Computed values

Calculations on trigonal Sc2C (scandium carbide) [No. 164] with rVV10 yield a minimum optical phonon frequency ω_min at the Γ point (imaginary modes negative) of 196.2 cm-1.

Calculations on Cs2CuBrCl6 [I4/mmm] with PBEsol yield a minimum optical phonon frequency ω_min at the Γ point (imaginary modes negative) of 34.87 cm-1.

With PBEsol, we obtain for ilmenite-type LiNbO3 [No. 148] (-1% equibiaxial strain in (11-20)) a minimum optical phonon frequency ω_min at the Γ point (imaginary modes negative) of 169.9 cm-1.

With PBEsol, we obtain for chalcopyrite ZnSiAs2 (external pressure of 6 GPa) a minimum optical phonon frequency ω_min at the Γ point (imaginary modes negative) of 60.52 cm-1, an average lattice thermal conductivity at 300 K of 19.90 W/m-K, a κ_L (⊥ c, 300 K) of 20.21 W/m-K, a c-axis κ_lat at 300 K of 19.28 W/m-K and an orientation-averaged phonon thermal conductivity at 300 K for isotopically pure material of 20.43 W/m-K. Measurements on ZnSiAs2 (I-42d) at ambient pressure find a thermal conductivity of 14 W/(m K) (298 K) and a thermal conductivity of 14 W/(m K) (300 K).

With SevenNet-0 (machine-learned potential), we obtain for tetragonal Sc3Zn2Sn intermetallic [No. 123] a minimum optical phonon frequency ω_min at the Γ point (imaginary modes negative) of 58.38 cm-1.

With r²SCAN, we obtain for monoclinic NaLiSrBr4 (sodium lithium strontium bromide) [No. 8] (external pressure of 1 GPa) a minimum optical phonon frequency ω_min at the Γ point (imaginary modes negative) of 27.04 cm-1.

With MACE-MPA-0 (machine-learned potential), we obtain for B2 PdAl (+3.38% shear, axes [110] and [001]) a minimum optical phonon frequency ω_min at the Γ point (imaginary modes negative) of 189.1 cm-1.

Calculations on monoclinic ordered ZnSe0.25S0.5Te0.25 [No. 8] (uniaxial [100] strain of +3.6%, laterally clamped) with PBEsol yield a minimum optical phonon frequency ω_min at the Γ point (imaginary modes negative) of 52.00 cm-1.

Calculations on orthorhombic Hf3SeS [No. 63] with r²SCAN yield a minimum optical phonon frequency ω_min at the Γ point (imaginary modes negative) of 74.04 cm-1.

Calculations on YScIn2N4 [P4/mmm] with PBEsol (remark: doubtful) yield a minimum optical phonon frequency ω_min at the Γ point (imaginary modes negative) of -118.2 cm-1.

With optB88-vdW, we obtain for trigonal BaLa2Se3 (barium lanthanum selenide) [No. 164] a minimum optical phonon frequency ω_min at the Γ point (imaginary modes negative) of 74.70 cm-1.

With r²SCAN, we obtain for trigonal In4N2PSb [No. 156] (-2% equibiaxial strain in (0001)) a minimum optical phonon frequency ω_min at the Γ point (imaginary modes negative) of 24.89 cm-1.

With SevenNet-0+D3(BJ) (machine-learned potential), we obtain for Zr2SnSiO8 [Imm2] a minimum optical phonon frequency ω_min at the Γ point (imaginary modes negative) of 81.12 cm-1.

With r²SCAN, we obtain for YBS3 [C2/m] a minimum optical phonon frequency ω_min at the Γ point (imaginary modes negative) of 104.1 cm-1, a mean clamped-ion dielectric constant of 6.802 and a directionally averaged long-wavelength refractive index of 2.608.

Calculations on tetragonal In2AlP2As [No. 119] (-1.6% equibiaxial strain in (001)) with PBEsol yield a minimum optical phonon frequency ω_min at the Γ point (imaginary modes negative) of 50.49 cm-1, an average lattice thermal conductivity at 300 K of 17.81 W/m-K, a κ_L (⊥ c, 300 K) of 20.31 W/m-K and an orientation-averaged phonon thermal conductivity at 300 K for isotopically pure material of 17.84 W/m-K.

Calculations on orthorhombic Nb8Al intermetallic [No. 69] with SevenNet-l3i5 (machine-learned potential) yield a minimum optical phonon frequency ω_min at the Γ point (imaginary modes negative) of 70.00 cm-1.

With r²SCAN, we obtain for monteponite (CdO) (+2.4% (001) biaxial strain, out-of-plane dimension fixed) a minimum optical phonon frequency ω_min at the Γ point (imaginary modes negative) of 201.5 cm-1.

With r²SCAN+rVV10, we obtain for rhombohedral CoI3 (cobalt iodide) [No. 148] (external pressure of 6 GPa) a minimum optical phonon frequency ω_min at the Γ point (imaginary modes negative) of 75.42 cm-1.

Calculations on orthorhombic ZrRhPdAg intermetallic [No. 47] with HSE06 yield a minimum optical phonon frequency ω_min at the Γ point (imaginary modes negative) of 117.0 cm-1.

Calculations on ZrNbN2 [P4/mmm] (+1.12% shear strain between [110] and [001]) with PBEsol yield a minimum optical phonon frequency ω_min at the Γ point (imaginary modes negative) of 160.6 cm-1.

Calculations on rhombohedral Mg2AuCu3 intermetallic [No. 166] with PBEsol yield a minimum optical phonon frequency ω_min at the Γ point (imaginary modes negative) of 72.69 cm-1, an e-ph resistivity at 300 K (I ∥ ab) of 8.427 μΩ·cm, a 300 K lattice-scattering resistivity along c of 10.68 μΩ·cm, an EPC constant λ of 0.356 and an electronic mean free path at T = 300 K of 11.51 nm.

With r²SCAN, we obtain for WRuCo2 [I-4m2] a minimum optical phonon frequency ω_min at the Γ point (imaginary modes negative) of 157.4 cm-1.

Calculations on Cu2ZnSiTe4 [I-4] with PBEsol yield a minimum optical phonon frequency ω_min at the Γ point (imaginary modes negative) of 54.25 cm-1.

With PET-OMAD-S (machine-learned potential), we obtain for cubic Au3Cu intermetallic [No. 221] (under uniaxial strain of -1.5% in the [111] direction) a minimum optical phonon frequency ω_min at the Γ point (imaginary modes negative) of 84.14 cm-1.